DFT results

| Compound | Symmetry | Functional | Remark | Result | measured |
|---|---|---|---|---|---|
| cubic Ni4N | Pm-3m, No. 221 | PBEsol+DMFT | - | linear specific heat coefficient γ 27.855 mJ/(mol K²) | - |
| monoclinic Ag7Zn2Al3 | P2/m, No. 10 | r2SCAN meta-GGA | - | energy above the hull (EAH) 75 meV atom⁻¹; cohesion energy 2.80 eV/atom; DOS at the Fermi level 0.27 per eV per atom; unrenormalized Sommerfeld coefficient γ0 7.7 mJ/(mol K²); density ρ 8.07 g/cm³ | - |
| hexagonal HfTa2 | P63/mmc, No. 194 | r2SCAN meta-GGA | - | energy above the hull (EAH) 70 meV atom⁻¹; cohesion energy 7.36 eV/atom; DOS at the Fermi level 1.66 per eV per atom; unrenormalized Sommerfeld coefficient γ0 11.76 mJ/(mol K²); density ρ 15.19 g/cm³; SOC-corrected formation energy 0.062 eV/atom | - |
| tetragonal La2CuGa7 | P4mm, No. 99 | r2SCAN meta-GGA | - | energy above the hull (EAH) 0.0 meV atom⁻¹; cohesion energy 3.76 eV/atom; DOS at the Fermi level 0.23 per eV per atom; unrenormalized Sommerfeld coefficient γ0 5.5 mJ/(mol K²); density ρ 6.99 g/cm³ | - |
| Hf3Pt4Si4 | Immm | r2SCAN meta-GGA | - | energy above the hull (EAH) 71 meV atom⁻¹; cohesion energy 6.50 eV/atom; DOS at the Fermi level 0.17 per eV per atom; unrenormalized Sommerfeld coefficient γ0 4.4 mJ/(mol K²); density ρ 13.47 g/cm³; SOC-corrected formation energy -0.991 eV/atom | - |
| VOsPt2 | P4/mmm | PBEsol+DMFT | - | linear specific heat coefficient γ 13.160 mJ/(mol K²) | - |
| hexagonal BiInO2 | P63/mmc, No. 194 | r2SCAN meta-GGA | - | energy above the hull (EAH) 67 meV atom⁻¹; cohesion energy 3.95 eV/atom; DOS at the Fermi level 0.13 per eV per atom; unrenormalized Sommerfeld coefficient γ0 1.24 mJ/(mol K²); density ρ 8.81 g/cm³; SOC-corrected formation energy -1.320 eV/atom | - |
| tetragonal La2Ag3ZnSn4 | P-4m2, No. 115 | r2SCAN meta-GGA | - | energy above the hull (EAH) 25 meV atom⁻¹; cohesion energy 3.56 eV/atom; DOS at the Fermi level 0.28 per eV per atom; unrenormalized Sommerfeld coefficient γ0 6.7 mJ/(mol K²); density ρ 7.79 g/cm³; SOC-corrected formation energy -0.460 eV/atom | - |
| tetragonal Sr3Ru2O7 | I4/mmm, No. 139 | r2SCAN meta-GGA | - | energy above the hull (EAH) 6 meV atom⁻¹; cohesion energy 5.38 eV/atom; DOS at the Fermi level 0.18 per eV per atom; unrenormalized Sommerfeld coefficient γ0 4.9 mJ/(mol K²); density ρ 6.08 g/cm³ | Sr3Ru2O7 (Ccce): Sommerfeld coefficient 220 mJ/(mol K²) (specific heat) |
| rhombohedral Sr2FeRhO6 | R-3, No. 148 | r2SCAN+U | - | energy above the hull (EAH) 0.0 meV atom⁻¹; DOS at the Fermi level 0.28 per eV per atom; unrenormalized Sommerfeld coefficient γ0 6.7 mJ/(mol K²); density ρ 5.92 g/cm³ | - |
| orthorhombic Ca(ClO2)2 | Ccce, No. 68 | r2SCAN+rVV10 | - | vibrational entropy at 50 K 9.8 J/(mol K); vibrational entropy at 100 K 40.6 J/(mol K); vibrational entropy at 200 K 105.7 J/(mol K); vibrational entropy at 298 K 156.1 J/(mol K); vibrational entropy at 600 K 261.1 J/(mol K); vibrational entropy at 1000 K 345.8 J/(mol K) | - |
| inverse perovskite Sc3AlN | - | PET-OMAD-S (machine-learned potential) | - | softest optical mode frequency at q = 0 (negative if unstable) 217.8 cm^-1; direction-averaged CLTE at 300 K 8.921 ×10⁻⁶ K⁻¹; overall Grueneisen parameter (T = 300 K) 1.369; Cp at 300 K 107.60 J/(mol K); standard entropy at 298.15 K 111.15 J/(mol K) | - |
| cubic Nb3W5 | Im-3m, No. 229 | PBEsol+DMFT | - | linear specific heat coefficient γ 8.552 mJ/(mol K²) | - |
| rhombohedral Pd3Al2Sn3 | R-3m, No. 166 | PBEsol+DMFT | - | linear specific heat coefficient γ 6.680 mJ/(mol K²) | - |
| glassy Si19.8B8.3Al7.9O64 | - | r2SCAN+rVV10 | a learned potential made the glass; the cells have voids | vibrational entropy at 300 K 1.68 k_B per atom; zero-point energy (ZPE) 107 meV atom⁻¹ | - |
| tetragonal Zn2VO(PO4)2 | I4cm, No. 108 | r2SCAN+U | - | vibrational entropy at 50 K 25 J/(mol K); vibrational entropy at 100 K 76 J/(mol K); vibrational entropy at 200 K 176 J/(mol K); vibrational entropy at 298 K 262 J/(mol K); vibrational entropy at 600 K 452 J/(mol K); vibrational entropy at 1000 K 615 J/(mol K) | - |
| cubic Mg6Ni16As7 | Fm-3m, No. 225 | r2SCAN meta-GGA | - | vibrational entropy at 50 K 61 J/(mol K); vibrational entropy at 100 K 261 J/(mol K); vibrational entropy at 200 K 632 J/(mol K); vibrational entropy at 298 K 890 J/(mol K); vibrational entropy at 600 K 1378 J/(mol K); vibrational entropy at 1000 K 1743 J/(mol K) | - |
| rhombohedral Rh4PdPt2 | R-3m, No. 166 | r2SCAN meta-GGA | - | energy above the hull (EAH) 50 meV atom⁻¹; cohesion energy 5.29 eV/atom; DOS at the Fermi level 1.46 per eV per atom; unrenormalized Sommerfeld coefficient γ0 24.08 mJ/(mol K²); density ρ 15 g/cm³; SOC-corrected formation energy 0.020 eV/atom | - |
| 3R-GaSe | - | r2SCAN+rVV10 | - | Cv (T = 50 K) 15.8 J/(mol K); Cv (T = 100 K) 31.8 J/(mol K); Cv (T = 200 K) 43.6 J/(mol K); Cv (T = 298 K) 46.8 J/(mol K); Cv (T = 600 K) 49.2 J/(mol K); Cv (T = 1000 K) 49.6 J/(mol K) | GaSe (P-6m2): heat capacity 47.9 J/(mol K) (calorimetry 60-300 K) |
| CsNiPu2S4 | Cmcm | r2SCAN meta-GGA | - | energy above the hull (EAH) 1 meV atom⁻¹; cohesion energy 4.68 eV/atom; DOS at the Fermi level 0.34 per eV per atom; unrenormalized Sommerfeld coefficient γ0 6.40 mJ/(mol K²); density ρ 6.70 g/cm³; SOC-corrected formation energy -1.700 eV/atom | - |
| cubic Re3As7 | Im-3m, No. 229 | r2SCAN meta-GGA | - | Cv (T = 50 K) 54 J/(mol K); Cv (T = 100 K) 148 J/(mol K); Cv (T = 200 K) 216 J/(mol K); Cv (T = 298 K) 233 J/(mol K); Cv (T = 600 K) 245 J/(mol K); Cv (T = 1000 K) 248 J/(mol K) | heat capacity 248.64 J/(mol K) (single crystal, 298.15 K) |
| orthorhombic Ca2Zn3Ge | Pmc21, No. 26 | r2SCAN meta-GGA | - | energy above the hull (EAH) 15 meV atom⁻¹; cohesion energy 2.53 eV/atom; DOS at the Fermi level 0.32 per eV per atom; unrenormalized Sommerfeld coefficient γ0 4.50 mJ/(mol K²); density ρ 4.72 g/cm³ | - |
| V5Sb4 | I4/m | r2SCAN meta-GGA | - | vibrational entropy at 50 K 27.0 J/(mol K); vibrational entropy at 100 K 95.4 J/(mol K); vibrational entropy at 200 K 214.2 J/(mol K); vibrational entropy at 298 K 296.1 J/(mol K); vibrational entropy at 600 K 447.3 J/(mol K); vibrational entropy at 1000 K 560.7 J/(mol K) | - |
| monoclinic MgRuO4Cl | C2/m, No. 12 | PBEsol+DMFT | - | linear specific heat coefficient γ 25.060 mJ/(mol K²) | - |